With r²SCAN+rVV10, we obtain for RbLuMnTe3 [Cmcm] a field gradient Vzz (Rb) of 0.82 ×10²¹ V/m², a field gradient's asymmetry (Rb) of 0.51, a quadrupole coupling size (Rb) of 2.64 MHz, a highest NQR line (Rb) of 1.37 MHz, a field gradient Vzz (Lu) of 7.33 ×10²¹ V/m² and a field gradient's asymmetry (Lu) of 0.06.
Calculations on Fe2O3 [R-3c] with LDA+U yield a density of states within about 0.4 eV of the Fermi level of 0.333 states/eV per atom, a spin polarisation near the Fermi level of 10.81 % and a largest spin moment on one atom of 4.098 μB. In experiments on Fe2O3 (α, corundum, R-3c), the ordered moment is 5 μB (for Fe, approximate, neutron diffraction).
With r²SCAN, we obtain for Pd substituting for Au (5-fold site) in Sr2Au3Ga4Bi [C222] (1 in 9) a lattice constant a of 6.401 Å, a lattice constant b of 6.445 Å, a lattice constant c of 11.00 Å, a mean distance from the doped site to its 5 nearest neighbours of 2.519 Å and a change in volume per atom of -0.513 %.
With SCAN, we obtain for the (11-20) surface of Mg4ZnSe5 [R3m] (8.3 Å film) (remark: doubtful: it includes the strain energy of another functional's geometry) a surface energy of 0.5 J/m2.
Calculations on La8RhIn3 [P63mc] with r²SCAN yield a nearest neighbours (La–Rh) of 2.90 Å, a nearest neighbours (La–In) of 3.27 Å and a nearest neighbours (La–La) of 3.38 Å.
With r²SCAN+rVV10, we obtain for cubic LaS(100)/orthorhombic Zn2SnO4(010) [spinel (110)] a shortest distance across of 2.39 Å and an interface dipole of -2.02 eV.
With r²SCAN, we obtain for full-Heusler TiRu2Ge a lattice constant a of 6.039 Å, a density of 9.730 g/cm³ and a mean distance to the nearest neighbour of 2.615 Å. As measured, TiRu2Ge (Fm-3m) has a = 6.034 Å (polycrystal, 300 K, powder X-ray diffraction).
Calculations on Sc2Mn2GeSiC [Cm, #8] with r²SCAN with spin–orbit coupling yield a magnetic anisotropy energy of 0.028 meV per magnetic atom.
With r²SCAN with spin–orbit coupling, we obtain for (C4H10O2N)Cl·H2O [P1, #1] a valence spin splitting of 22 meV, a valence spin splitting coefficient α of 0.08 eV Å and a conduction spin splitting of 1 meV.
With r²SCAN, we obtain for Ca2LaNi6Pt3 [R-3m, #166] a magnetic moment of 0.2 μB/atom.
With r²SCAN, we obtain for In2AlN3 [Cmc21, #36] (calculated at 300 K) a lattice thermal conductivity of 50 W/(m K), an isotopically pure lattice thermal conductivity of 50 W/(m K), a lattice thermal conductivity in 100 nm grains of 14 W/(m K), a lattice thermal diffusivity of 23 mm²/s, an isochoric heat capacity of 2.20 MJ/(m³ K) and a heat capacity weighted anharmonic linewidth percent of frequency of 0.37.
Calculations on Hf5Ga6 [Cmmm, #65] with r²SCAN yield an interband ε2 (3 eV) of 13 and an interband ε2 (5 eV) of 14.
Calculations on LaMgAgGa [F-43m, #216] with r²SCAN yield a wavelength (dip in reflectance) of 460 nm and a reflectance (dip in reflectance) of 54 %.
Calculations on hexagonal Hf(0001)/cubic Li2Te(111) with r²SCAN+rVV10 (remark: this method failed a lab check: work of separation) yield a work of separation of 0.89 J/m².
Calculations on Cs2SiS3 [C2/m, #12] (uniaxial [010] strain of -2.25%, laterally clamped) with GGA-PBEsol yield a lowest optical phonon at the zone centre (negative if imaginary) of 28.85 cm⁻¹, a mean electronic relative permittivity of 3.692 and a long-wavelength refractive index (mean over directions) of 1.921.
Calculations on C7H3Cl2NO4 [P-1, #2] with r²SCAN+rVV10 yield a distance to the next valence band of 0.02 eV.
With EV93, we obtain for the Zr2CoGa3 (10-10) surface [P63/mmc, #194] (film 4.5 angstroms in thickness) (remark: doubtful) a spin polarisation near the Fermi level of -4.11 %.
With r²SCAN, we obtain for the (111) surface of CaRh2B2 [Fddd] (ending in Ca over B) a work function of 3.3 eV.
With GGA-PBEsol, we obtain for pseudobrookite-type Al2TiO5 a lowest optical phonon at the zone centre (negative if imaginary) of 169.0 cm⁻¹, a mean lattice thermal conductivity at 300 K of 13.21 W/(m K) and a mean lattice thermal conductivity at 300 K with a single isotope of each element of 13.25 W/(m K). When it is measured, the thermal conductivity is 2 W/(m K) (orthorhombic, ceramic, 293 K).
Calculations on Zn6Ga [R-3, #148] with r²SCAN yield an interband ε2 (3 eV) of 9.5 and an interband ε2 (5 eV) of 1.8.
Calculations on C12H17BrO2 [P-1, #2] with r²SCAN+rVV10 yield an electrons per atom (filled shells, C 2p) of 2.8, a band centre from the valence band top (filled shells, C 2p) of -4.56 eV, an electrons per atom (filled shells, H 1s) of 0.7, a band centre from the valence band top (filled shells, H 1s) of -4.67 eV, an electrons per atom (filled shells, O 2p) of 4.6 and a band centre from the valence band top (filled shells, O 2p) of -3.43 eV.
With r²SCAN, we obtain for Gd2O2(SeO4) [I-42m, #121] a nearest neighbours (Se–O) of 1.64 Å and a nearest neighbours (Gd–O) of 2.31 Å.
With GGA-PBEsol, we obtain for InZn2 [I4/mmm, #139] (remark: without LO-TO splitting) a highest zone-center phonon of 142 cm-1.
With r²SCAN+U, we obtain for NiAu2GeO4 [P2/m, #10] an elastic constant (C46) of 3.1 GPa.